First-principles data

Task: estimate the r2SCAN result for FePt2Au(1 1 0) in P4/mmm (5.9 Å thick layer).
Answer: work function φ 5.2 eV

Q: What does r²SCAN+rVV10 give for Sb2S3 in C2/m (at 300 K)?
A: The a-axis phonon thermal conductivity κ_ph is 1.1 W/mK, the lattice thermal conductivity along [010] is 4.4 W/mK and the c-axis lattice thermal conductivity is 0.55 W/mK.
As measured, Sb2S3 (Pnma) has a thermal conductivity of 1.3 W/(m K) (300 K).

Task: estimate the BEEF-vdW result for TiPd4Ge3 in I4/mmm.
Answer: density of states within about 0.2 eV of the Fermi energy 0.459 states/eV per atom

Task: estimate the r2SCAN result for SmPdCd in P-62m.
Answer: average partial charge on samarium by Bader partitioning 1.50 e, average partial charge on palladium by Bader partitioning -1.24 e and average partial charge on cadmium by Bader partitioning -0.26 e

Q: What does r2SCAN give for K2Ga2O(BO3)2 in P321?
A: The static ε_r is 7.

Task: estimate the r²SCAN+rVV10 result for RbInPaCl6 in P-31c.
Answer: Rb 4p orbital occupancy per atom 6.0, VBM-referenced center of mass of the occupied Rb 4p partial DOS -11.33 eV, In 5s orbital occupancy per atom 1.9, VBM-referenced center of mass of the occupied In 5s partial DOS -3.47 eV, In 5p orbital occupancy per atom 0.7 and Pa 6d orbital occupancy per atom 2.1

Task: estimate the r2SCAN result for ordered Hf0.5Ti1.5Ga in Pmc2_1.
Answer: magnetic moment 0.0 Bohr magnetons per atom

Q: What does r²SCAN+rVV10 give for TlBaI3 in R-3?
A: The V_zz(Tl) is 3.89 ×10²¹ V/m², the EFG asymmetry parameter η at the Tl site is 0.00, the V_zz(Ba) is 1.53 ×10²¹ V/m², the EFG asymmetry parameter η at the Ba site is 0.00, the size of the Ba NMR quadrupolar coupling C_Q is 8.71 MHz and the highest NQR transition frequency for Ba is 4.36 MHz.

Task: estimate the r2SCAN result for Ca2Rh2In3Sn in Cm.
Answer: elastic tensor component C11 93.4 GPa, elastic tensor component C12 47.6 GPa, elastic tensor component C13 50.3 GPa, elastic tensor component C22 122 GPa, elastic tensor component C23 75.2 GPa and elastic tensor component C33 104 GPa

Q: What does r2SCAN give for MgCdSnF6 in P312?
A: The mean Mg Bader volume is 4.5 Å3, the mean Cd Bader volume is 14.7 Å3, the mean Sn Bader volume is 20.3 Å3 and the mean F Bader volume is 15.6 Å3.

Task: estimate the r2SCAN result for Sc5Co2Bi in I4/mcm.
Answer: size of the Bi NMR quadrupolar coupling C_Q 146 MHz and highest NQR transition frequency for Bi 23.9 MHz

Task: estimate the r2SCAN result for Ca2MgCu4Si3 in P-4m2 (remark: metallic, and in good metals electrons carry most of the heat).
Answer: K/μ 2.01, longitudinal sound velocity 5.75 km s⁻¹, shear-wave speed c_s 3.14 km s⁻¹, mean sound speed 3.50 km s⁻¹, Debye temperature T_D 407 K and minimum lattice thermal conductivity κ_min 1.0 W/mK

Q: What does r²SCAN+rVV10 give for TlCu2Se2 in I4/mmm?
A: The magnetic moment is 0.0 Bohr magnetons per atom.

Q: What does r2SCAN give for TiRuPtGa in I-4m2?
A: The Drude plasma frequency is 4.81 eV, the root mean square (RMS) electron velocity on the Fermi surface is 7.08 ×10⁵ m/s, the figure of merit ρ_0λ is 15.1 ×10⁻¹⁶ Ω m², the smallest principal plasma frequency is 1.79 eV, the ω_p,max is 7.94 eV and the product of resistivity and electron mean free path along the most favourable axis is 5.60 ×10⁻¹⁶ Ω m².

Task: estimate the HSE06 result for the F vacancy (VF) in ordered Sr2.5Ca0.5AlO4F in Fmm2.
Answer: donor level (1+/0) above E_v 3.52 eV, donor ionization energy (1+/0) 2.47 eV, acceptor ionization energy (0/1−) 4.75 eV and acceptor level (0/1−) below E_c 1.25 eV

Task: estimate the r2SCAN result for ScPdAs(1 0 0) in F-43m (remark: may be polar).
Answer: surface energy 1.4 J/m2